Task: estimate the PET-OMat-S (machine-learned potential) result for anatase TiO₂ in I4₁/amd, no. 141 (+1.6% equibiaxial strain in (001)).
Answer: cell volume per atom 11.8 Å³/atom
Experimentally, unstrained TiO2 (I41/amd) has a volume of 11.17 Å³/atom (diffraction).

Task: estimate the TM result for Ta₄Ti₂C₃ in P31m, no. 157.
Answer: cell volume per atom 13.4 Å³/atom